r2SCAN+rVV10 predicts that ZrICl in P2/m has an atomic volume of 26.0 Å^3/atom.
r2SCAN predicts that Li11BiO7 in C2/c has an atomic volume of 9.4 Å^3/atom.
r2SCAN predicts that AuGaGe2Sr in I4mm, #107 has a ρ of 7.70 g/cm3, an E_coh of 3.64 eV per atom and a density of states at the Fermi level of 0.31 per eV per atom.
r2SCAN gives CeIr4Al4 in P4/nmm (remark: the magnetic order is undecided) a magnetization M of 0.09 Bohr magnetons per atom.
G0W0 with the Bethe-Salpeter equation (from r2SCAN) predicts that InLiMo3O8 in P3m1, #156 has a computed optical bandgap at the G0W0/BSE level of 1.97 eV, a lowest direct exciton energy (G0W0+BSE) of 1.97 eV and a computed E_b of the optical-gap exciton of 0.72 eV.
r2SCAN predicts that CoIrMnSb in F-43m, #216 has a heat of formation of -0.20 eV per atom.
r2SCAN+rVV10 with independent particles and HSE06's gap gives AlCuSiTe4 in I-4, #82 (gap: HSE06, wavelength: 589, thickness: 500) a polarization-dependent absorption edge shift of 0.18 eV, an α at λ = 589 nm of 11.19 per μm, a maximum theoretical power conversion efficiency (PCE) of a solar absorber layer 500 nm thick of 22.9 % and an electronic contribution to the relative permittivity at the independent-particle level of 9.21.
HSE06 gives Ag2CaTe2 in P-3m1, #164 a computed band gap of 1.83 eV.
LDA predicts that B2 LaMg in Pm-3m, #221 (remark: without LO-TO splitting) has an ω_max(Γ) of 208 cm^-1.
PBE+D3(BJ) predicts that a nanosheet of BiC2V in P6_3mc, #186 (3 layers) has a cleavage energy E_cl of 0.62 J/m².
PET-OMAD-S (machine-learned potential) gives antifluorite sodium selenide in Fm-3m, #225 an average lattice thermal conductivity at 300 K of 3.447 W m⁻¹ K⁻¹ and a mean κ_lat of the monoisotopic crystal at T = 300 K of 3.478 W m⁻¹ K⁻¹.
r2SCAN+rVV10 predicts that F2NPa in Cmcm, #63 has a ρ of 7.49 g/cm3, a formation energy ΔE_cp relative to the most competing phases of 319 meV per atom and an E_coh of 6.37 eV per atom.
r2SCAN+rVV10 gives Ho2PoS2 in Immm, #71 a heat of formation of -2.04 eV per atom.
r2SCAN+rVV10 gives lanthanum diiodide in P6_3/mmc, #194 a magnetization M of 0.00 Bohr magnetons per atom.
PBE predicts that Ta3V2Ga3C in P63/mcm has a ρ of 11.17 g/cm3, a formation energy ΔE_cp relative to the most competing phases of -42 meV per atom, an E_coh of 6.09 eV per atom and a density of states at the Fermi level of 0.28 per eV per atom.
MACE-MPA-0 (machine-learned potential) predicts that HfNi2Sb in P6_3/mmc, #194 has a heat of formation of -0.54 eV per atom.
PBE gives rock salt scandium monosulfide in Fm-3m, #225 (+2.25% uniaxial strain along [110], other dimensions held) a computed band gap of 0.00 eV. Experiment gives unstrained ScS (Fm-3m) a band gap of 0 eV (metallic, no gap).
PBEsol gives MgZr2RuH4 in P4/mmm a heat of formation of -0.48 eV per atom.
r2SCAN predicts that CdOY3 in Pm-3m, #221 has a phonon-limited resistivity at 300 K along the most conductive direction (r2SCAN) of 26.15 μΩ-cm, a r2SCAN electrical resistivity anisotropy ratio (max/min) of 1, a r2SCAN electron-phonon resistivity at 77 K in the Ziman approximation of 3.58 μΩ-cm, a phonon-limited temperature coefficient of resistivity α (r2SCAN, 300 K) of 0.38 % per K, a Drude momentum relaxation time at T = 300 K calculated with r²SCAN of 19.6 fs and a r2SCAN plasma frequency of 3.09 eV.
PBEsol predicts that rock salt rubidium fluoride has a G_VRH of 14.44 GPa, a Young's modulus (Voigt–Reuss–Hill average) of 37.16 GPa, an elastic stiffness constant C11 of 59.70 GPa, an elastic stiffness constant C12 of 13.61 GPa, an elastic stiffness constant C44 of 10.47 GPa and a maximum zone-centre vibrational frequency of the computational cell of 169.5 cm^-1. In the lab, it shows a shear modulus of 12.84 GPa (rock salt, 295 K, Hill average of single-crystal constants, ultrasonic pulse), a Young's modulus of 33.35 GPa (NaCl structure, polycrystal, 298 K, Voigt-Reuss-Hill average of single-crystal constants, from single-crystal elastic constants), a C11 of 57 GPa (rock salt, single crystal), a C12 of 14.49 GPa (NaCl type, single crystal, 300 K) and a C44 of 9.1 GPa (rock salt, single crystal).
r2SCAN gives Co2HIrV in P4_2/mmc, #131 an atomic volume of 10.1 Å^3/atom.
r2SCAN+rVV10 predicts that Rb2Sn2O3 in Pmmn has a ρ of 4.80 g/cm3, a formation energy ΔE_cp relative to the most competing phases of -54 meV per atom and an E_coh of 4.07 eV per atom.
r2SCAN+rVV10 predicts that Tl3SbS3 in R3m has an atomic volume of 27.6 Å^3/atom.
r2SCAN predicts that B2Co5Ti3 in P4/mbm, #127 has a maximum local moment m_max of 0.82 μB and an absolute spin polarisation at the Fermi level of 82 %.
MACE-MPA-0+D3(BJ) (machine-learned potential) predicts that a sheet of Sn3ZnO4 in Pmm2 (3 layers) has a cleavage energy E_cl of 0.48 J/m².
r2SCAN+U gives Cr5F24Li6Na4 in Fddd, #70 (remark: the magnetic order is undecided) a magnetization M of 0.41 Bohr magnetons per atom.
PBEsol predicts that AlNbRu2 in P4/mmm, #123 has a lowest optical phonon frequency at Γ (imaginary shown as negative) of 156.9 cm^-1, a basal-plane resistivity due to electron-phonon scattering at 300 K of 10.46 μΩ-cm, a phonon-limited electrical resistivity ρ_c at 300 K of 29.52 μΩ-cm, an electron-phonon interaction constant lambda of 0.276 and an electron mean free path (EMFP) at 300 K of 22.85 nm.
PBEsol gives cubic mercuric telluride in F-43m, #216 a G_VRH of 14.24 GPa, a Young's modulus (Voigt–Reuss–Hill average) of 38.40 GPa, an elastic stiffness constant C11 of 52.77 GPa, an elastic stiffness constant C12 of 36.79 GPa, an elastic stiffness constant C44 of 20.97 GPa and a maximum zone-centre vibrational frequency of the computational cell of 132.7 cm^-1. In the lab, it shows a shear modulus of 14.7 GPa, a Young's modulus of 39.4 GPa (290 K, Hill average from single-crystal stiffnesses), a C11 of 59.7 GPa, a C12 of 36.6 GPa (zinc blende, 300 K) and a C44 of 21.1 GPa (zinc blende, 300 K).
r2SCAN+rVV10 predicts that AsH2K in P2_1/m, #11 has a computed band gap of 2.35 eV.
HSE06@PBE gives rock-salt CsF in Fm-3m a computed band gap of 7.51 eV. Measurements on CsF (Fm-3m) find a band gap of 10.0 eV.
WC predicts that AsBrCa2 in R-3m, #166 has an effective mass of electrons of 0.43 m_0.
DD-r2SCANH with spin-orbit coupling gives GaInO3 in R3m, #160 a computed band gap of 4.18 eV. As measured, GaInO3 (β-Ga2O3 type, C2/m) has a band gap of 3.3 eV (approximate).